Calculated properties

Formula & Symmetry & Case & Method & Remark & Result & observed \\
\hline
Ba$_{2}$Ag$_{4}$AuGa$_{3}$ & P$\bar{4}$m2 & - & DFT-r2SCAN & - & interband ε2 (3 eV) 4.8; interband ε2 (5 eV) 5.0 & - \\
TeS$_{2}$ & R$\bar{3}$m & - & r2SCAN+rVV10 & - & volume 24.9 Å³/atom & - \\
Cs2PtC2 & P-3m1 & at 300 K & DFT-r2SCAN & - & lattice thermal conductivity 5.9 W/(m K); isotopically pure lattice thermal conductivity 5.9 W/(m K); lattice thermal conductivity in 100 nm grains 4.9 W/(m K); lattice thermal diffusivity 5.0 mm²/s; isochoric heat capacity 1.18 MJ/(m³ K); heat capacity weighted anharmonic linewidth percent of frequency 2.7 & - \\
Sr$_{2}$Ni$_{4}$GeP$_{3}$ & P4mm & - & DFT-r2SCAN & - & shear modulus 39.2 GPa; Young's modulus 98.3 GPa; Poisson ratio 0.25; density 5.65 g/cm³; hydrostatic bulk modulus 54.9 GPa; universal anisotropy index 2.8 & - \\
PdGa$_{2}$ & Fm$\bar{3}$m & - & DFT-PBEsol & - & volume 17.1 Å³/atom & - \\
1T-PtSe2 & P-3m1 & holes & r2SCAN+SOC & The undoped crystal's own electrons and holes change the coefficient by 10 μV/K or more up to 10²⁰ per cm³ at 300 K, up to 10²⁰ at 600 K and up to 10²¹ at 900 K, and the second set's often at heavier doping and lower temperature too. Those values, of which some even have their sign reversed, hang on the overlap, and on giving electrons and holes the same relaxation time. r2SCAN can close a real gap. HSE06 gives these bands no gap & Seebeck coefficient at 300 K (doping 1e+18 per cm³) -56 μV/K; Seebeck coefficient at 300 K (doping 1e+19 per cm³) -52 μV/K; Seebeck coefficient at 300 K (doping 1e+20 per cm³) -12 μV/K; Seebeck coefficient at 300 K (doping 1e+21 per cm³) 29 μV/K & - \\
TaVGe & P4/nmm & - & DFT-r2SCAN & - & quadrupole coupling size (V) 2.35 MHz; highest NQR line (V) 0.504 MHz; field gradient Vzz (Ge) -1.51 ×10²¹ V/m²; field gradient's asymmetry (Ge) 0.00; quadrupole coupling size (Ge) 7.14 MHz; highest NQR line (Ge) 1.19 MHz & - \\
LiTlCl4 & C2/m & - & HSE06+D3 & doubtful & hole mass (harmonic mean over directions) 1.508 m_e & - \\
K$_{3}$Tb(PO$_{4}$)$_{2}$ & P2$_{1}$/m & - & DFT-r2SCAN & - & hydrostatic bulk modulus 59.3 GPa & - \\
Hf$_{4}$C$_{3}$S & Cmmm & - & WC & - & density of states within about 0.4 eV of the Fermi level 0.255 states/eV per atom & - \\
Sc$_{3}$PdAu$_{2}$In$_{3}$ & P$\bar{6}$2m & - & DFT-r2SCAN & - & elastic constant (C11) 182 GPa; elastic constant (C12) 79.9 GPa; elastic constant (C13) 83.5 GPa; elastic constant (C33) 113 GPa; elastic constant (C44) 67.8 GPa & - \\
Ca$_{3}$In$_{6}$BiSb$_{2}$ & C2/m & - & DFT-r2SCAN & - & density of states within about 0.4 eV of the Fermi level 0.401 states/eV per atom; energy of mixing from CaIn2Bi and CaIn2Sb in the P4/mmm structure 0.384 meV/atom & - \\
CuNi$_{3}$Se$_{8}$ & C2/m & - & DFT-r2SCAN & - & states at the Fermi level 0.43 per eV per atom & - \\
Tl$_{2}$BaNbBr$_{8}$ & P2/m & - & r2SCAN+rVV10 & - & nearest neighbours (Nb–Br) 2.50 Å; nearest neighbours (Tl–Br) 3.13 Å; nearest neighbours (Ba–Br) 3.21 Å & - \\
orthorhombic VPO$_{4}$ & Cmcm & - & DFT-r2SCAN & - & volume 10.7 Å³/atom & volume = 10.65 Å³/atom (diffraction) \\
BaSr5Au3 & P2/m & - & DFT-r2SCAN & - & mean Bader basin volume (Ba) 39.4 Å³; mean Bader basin volume (Sr) 31.8 Å³; mean Bader basin volume (Au) 62.5 Å³ & - \\
Th(SO4)(TeO3) & P21/c & - & r2SCAN+rVV10 & - & energy above hull 0.0 meV/atom; cohesive energy 5.46 eV/atom; density 6.12 g/cm³; formation energy with spin-orbit coupling -2.268 eV/atom & - \\
Ni$_{2}$TiIn & Fm$\bar{3}$m & - & DFT-r2SCAN & - & superconducting gap 0.36 meV; gap spread 71 %; London penetration depth 65 nm; coherence length 110 nm; Sommerfeld coefficient with phonon enhancement 13 mJ/(K² mol of formula units); states of both spins at Fermi level 0.86 per eV per atom & - \\
CeYO$_{2}$S & P3m1 & - & DFT-r2SCAN & - & effective density of valence states at 300 K 1.2e+21 per cm³; distance to the next valence band of its spin 2.91 eV; distance to the valence top of the other spin 2.67 eV & - \\
LuYO$_{3}$ & P6$_{3}$/mmc & - & DFT-r2SCAN & - & electron mass (in the ab plane) 0.39 m_e; electron mass (along c) 0.65 m_e & - \\
Pd$_{5}$AlGe & P4/mmm & (001) facet, half a layer of Ge termination above 2 Pd & DFT-r2SCAN & - & work function 4.73 eV & - \\
MnFe & P$\bar{6}$m2 & P-6m2 order with 56% unlike pairs & DFT-PBEsol & - & density of states within about 0.2 eV of the Fermi level 1.226 states/eV per atom & - \\
Ba3Pt2ScO9 & P-3m1 & - & DFT-r2SCAN & - & mean Bader charge (Ba) 1.59 e; mean Bader charge (Pt) 1.73 e; mean Bader charge (Sc) 2.08 e; mean Bader charge (O) -1.15 e & - \\
WPtS2Se2 & Cm & - & BEEF-vdW & - & density of states within about 0.2 eV of the Fermi level 0.514 states/eV per atom & - \\